Calculated properties

| Formula | Space group | Case | Functional | Remark | Result | experiment |
|---|---|---|---|---|---|---|
| Br₄SnZn | P4̄2₁c | - | r2SCAN+rVV10 | - | calculated density 4.88 g/cm3; formation energy with respect to competing phases 68 meV/atom; atomization energy per atom 2.70 eV/atom | - |
| Al₂CuNi | P4/mmm | - | LDA | - | minimum optical phonon frequency ω_min at the Γ point (imaginary modes negative) 155.8 cm⁻¹ | - |
| BeNiF6 | R-3 | - | HSE06 | - | net magnetization 0.00 Bohr magnetons per atom | - |
| ordered InP₀.₅As₀.₅ | I4̄2d | - | GFN1-xTB (tight binding) | - | minimum optical phonon frequency ω_min at the Γ point (imaginary modes negative) 32.15 cm⁻¹ | - |
| BrKO₃ | R3m | - | r2SCAN | - | lattice constant a 5.954 Å; calculated density 3.304 g/cm3; mean nearest-neighbor separation 1.915 Å; shortest center-to-vertex distance in the K coordination polyhedron 2.880 Å; longest K–neighbour distance in the first coordination sphere 3.040 Å | a = 6.01, c = 8.162 Å (295 K, powder X-ray diffraction), density 3.27 g/cm³ |
| Pt4Ni2CuAgAl8 | Imm2 | - | r2SCAN | - | enthalpy of formation -0.70 eV/atom | - |
| DyPdGa | Pnma | - | r2SCAN | - | mean atomic volume 19.4 Å^3/atom | - |
| PbCl2-type BaBrCl | - | - | r2SCAN, of the electrons alone | - | birefringence magnitude 0.006; refractive index n 1.826 | - |
| rock-salt CNb | Fm3̄m | - | PBEsol | - | electron-phonon coupling constant λ 0.797; electron mean free path at 300 K 4.129 nm | electron–phonon coupling constant 0.6 (rock salt, powder, by McMillan's formula, specific heat and Tc with McMillan formula) |
| NiPbSb₃Y₄ | Immm | - | r2SCAN | - | mean atomic volume 27.4 Å^3/atom | - |
| BaNa₂S₄Sn | I4̄2d | - | r2SCAN | - | highest Γ-point phonon frequency without LO–TO splitting 363 cm⁻¹; strongest IR peak wavenumber 343 cm⁻¹; ratio of strongest-line to total infrared intensity (I_max/I_tot) 33 %; I_IR of the most intense line 788 km/mol per formula unit; total IR intensity per unit volume 11.77 km/mol per Å³ | - |
| diamond (C) | - | - | PET-OMAD-S+D3(BJ) (machine-learned potential) | - | mean atomic volume 5.6 Å^3/atom | volume 5.67 Å³/atom (283 K, diffraction) |
| AlO₄Sb | Cmmm | - | HSE06 | - | calculated smallest direct band-gap energy E_g,dir 3.47 eV | - |
| cubic perovskite TlMnCl3 | Pm-3m | - | r2SCAN+rVV10 | - | maximum local magnetic moment 4.34 μB; saturation magnetization 0.00 T; ferromagnetic stabilization energy relative to the lowest competing magnetic order -83 meV per magnetic atom | TlMnCl3 (phase not stated): ordered moment 4.7 μB (for Mn, 4.2 K, neutron diffraction) |
| Na2ZnSb4 | I-42d | - | PBE | - | calculated E_g 0.53 eV | - |
| 2H-CSi | P6₃mc | (0001) plane strained biaxially by +0.8% | PBEsol0 | - | calculated E_g 3.96 eV | unstrained CSi (2H, P63mc): band gap 3.2 eV |
| CrSiO3 | Pmma | transition: Néel | r2SCAN linear response | - | T_N^MFA (linear response) 368 K; Weiss constant θ from linear-response J_ij -347 K; magnon bandwidth from linear-response theory 50 meV; spin-wave velocity (linear response) 21.1 km/s | - |
| TaNbV2O10 | Pm | neutral V vacancy (8-fold site), 28-atom cell | PBE | - | maximum host-atom displacement Δr_max 1.057 Å | - |
| HgO₄U | Cmmm | - | r2SCAN+rVV10 | - | enthalpy of formation -2.31 eV/atom | - |
| BN | P6̄m2 | - | HSE06@PBE | - | calculated minimum direct band gap 5.801 eV | BN (hexagonal (h-BN), P63/mmc): smallest direct gap 6.4 eV (film, 300 K, photocurrent spectroscopy) |
| PaNSe | P4/nmm | - | r2SCAN+rVV10 | - | enthalpy of formation -2.06 eV/atom | - |
| Bi₂MnTe₄ | R3̄m | 2D sheet, 1 ML | SevenNet-0+D3(BJ) (machine-learned potential) | - | energy of cleavage 0.43 J/m2 | - |
| CaHPd | Cmcm | - | r2SCAN | - | calculated density 5.14 g/cm3; formation energy with respect to competing phases 108 meV/atom; atomization energy per atom 3.43 eV/atom; total DOS at the Fermi energy 0.30 per eV per atom | - |
| Na₂Nb₃Tc₃Te₆ | P6̄ | - | r2SCAN | - | calculated E_g 0.55 eV | - |
| NiMnTc2O6 | R3 | - | r2SCAN | - | mean atomic volume 10.8 Å^3/atom | - |
| TaP | P-6m2 | - | rev-vdW-DF2 | - | c-axis resistivity–mean free path product 40.64 10⁻¹⁶ Ω m² | - |
| CuNb₂Ru | P4/mmm | - | PW91 | - | minimum optical phonon frequency ω_min at the Γ point (imaginary modes negative) 112.2 cm⁻¹ | - |
| LiAsF6·3H2O | P63mc | - | r2SCAN+rVV10 | - | mean atomic volume 9.2 Å^3/atom | - |
| C₂HfNTi₂ | I4mm | - | r2SCAN | without LO-TO splitting | highest optical phonon frequency at Γ 692 cm⁻¹ | - |
| NaSe₄V₃ | C2/m | - | r2SCAN | - | net magnetization 0.00 Bohr magnetons per atom | - |
| ReS₄V | - | 2D sheet | BLYP | - | electron effective mass 0.55 m₀ | - |
| Al₂Be₂O₅ | C2/c | - | r2SCAN | - | elastic shear modulus 145 GPa; Young's modulus E 355 GPa | - |